DFT results

When the (101) surface plane of Ag3Sn intermetallic in I4/mmm (terminated by Ag over Ag and Sn) is calculated with r²SCAN, the workfunction is 4.05 eV.
When AuCu intermetallic in P-6m2 is calculated with AM05, the volume is 14.5 Å3/atom. As measured, AuCu (P4/mmm) has a volume of 14.39 Å³/atom (diffraction).
We ran LDA on NaIF6 in R-3m and found that its harmonic mean of the directional hole effective masses is 3.159 m_0.
We ran r²SCAN with HSE06 band edges on a N_O center in ZnGaON in Pca2_1 and found that its charge-state transition level (0/-) referenced to the VBM is 1.06 eV and its charge-state transition level (0/-) under the CBM is 1.62 eV.
We ran GGA-PBEsol on Cr8Al3B in P422 and found that its softest optical mode frequency at q = 0 (negative if unstable) is 68.11 cm⁻¹.
When Al2SeO6 in Pnnm is calculated with r²SCAN, the electron occupation of the 3p subshell per aluminum atom is 0.7, the VBM-referenced center of mass of the occupied Al 3p partial DOS is -4.58 eV, the electron occupation of the 4p subshell per selenium atom is 1.5, the VBM-referenced center of mass of the occupied Se 4p partial DOS is -6.90 eV, the electron occupation of the 2p subshell per oxygen atom is 5.0 and the VBM-referenced center of mass of the occupied O 2p partial DOS is -3.13 eV.
We ran r²SCAN+rVV10 on Ru(0001) on Na2O(110) (antifluorite structure) (remark: this method failed a lab check: a work of adhesion's change between two substrates) and found that its interfacial work of separation is 1.23 J/m2, its W_adh (upper limit 2 × metal surface energy) is 1.23 J/m2 and its wetting angle θ is 128 degrees.
We ran r²SCAN+rVV10 on SrNiSb (strontium nickel antimonide) in P-6m2 and found that its density of states at the Fermi energy is 0.66 per eV per atom.
We ran r²SCAN+U on Sr2AlV11O22 (strontium aluminum vanadium oxide) in Amm2 and found that its aluminum electric field gradient (V_zz) is 4.82 ×10²¹ V/m², its Al-site field-gradient asymmetry parameter is 0.13, its unsigned quadrupole coupling constant (QCC) of Al is 17.1 MHz and its highest nuclear quadrupole resonance frequency of aluminum is 5.10 MHz.
We ran r²SCAN+rVV10 on Co2MnTe6 (cobalt manganese telluride) in C2/m and found that its Drude plasma energy ħΩ_p is 2.90 eV, its √⟨v_F²⟩ is 4.84 ×10⁵ m/s, its figure of merit ρ_0λ is 29.7 ×10⁻¹⁶ Ω m², its lowest Drude plasma frequency is 2.05 eV, its max. plasma freq. is 3.91 eV and its ρ_0λ along the best axis is 16.6 ×10⁻¹⁶ Ω m².
When C2H8B2F6LiNO in Cmcm is calculated with r²SCAN+rVV10 shifted to the HSE06 gap, the n_∞ is 1.41, the electronic dielectric constant is 2.00, the index of refraction at 589 nm is 1.42, the long-wavelength birefringence is 0.007, the optical anisotropy Δn (589 nm) is 0.008 and the Abbe number (ν_d) is 110.
When Ga3SiCN3 in Pmn2_1 (temperature: 300) is calculated with Boltzmann equation in r²SCAN, the avg. lattice thermal conductivity (LTC) at 300 K with the r2SCAN meta-GGA is 125.71 W/(m·K), the r2SCAN BTE phonon thermal conductivity κ_ph in the direction of poorest heat conduction at 300 K is 104.26 W/(m·K), the r2SCAN Boltzmann-transport lattice thermal conductivity anisotropy (highest/lowest direction) at 300 K is 1.43, the average phonon linewidth-to-frequency ratio at 300 K from the Boltzmann transport equation with r2SCAN is 0.23 % and the r2SCAN BTE coherent share of κ_lat at 300 K is 0.14 %.
We ran r²SCAN+U on MgNiMn3O8 (magnesium nickel manganese oxide) in R-3m and found that its root-mean-square displacement of Mg along one axis at 298 K is 0.078 Å, its root-mean-square displacement of Ni along one axis at 298 K is 0.068 Å, its root-mean-square displacement of Mn along one axis at 298 K is 0.058 Å and its root-mean-square displacement of O along one axis at 298 K is 0.069 Å.
We ran r²SCAN + spin-orbit coupling on TiSn2O4 (titanium tin oxide) in P4_2/mbc (remark: The undoped crystal's own electrons and holes change the coefficient by 10 μV/K or more up to 10¹⁸ per cm³ at 900 K, and the second set's often at heavier doping and lower temperature too. Those values hang on the gap, and on giving electrons and holes the same relaxation time. r2SCAN usually makes a gap too narrow) and found that its S (undoped, τ ∝ 1/DOS, 600 K) is 224 μV/K and its S (undoped, τ ∝ 1/DOS, 900 K) is 193 μV/K.
When the (V_W + Mo_W) complex in 2H-WSe2 in P6_3/mmc is calculated with HSE, the complex binding energy for Fermi energy at the valence band edge (energy released on pairing) is 0.01 eV, the complex binding energy for Fermi energy at mid-gap (energy released on pairing) is 0.03 eV, the complex binding energy for Fermi energy at the conduction band edge (energy released on pairing) is 0.10 eV and the complex binding energy for neutral defects (energy released on pairing) is 0.01 eV.
When CuZn5 in Amm2 is calculated with r²SCAN, the average Bader volume per Cu atom is 13.1 Å^3 and the average Bader volume per Zn atom is 13.5 Å^3.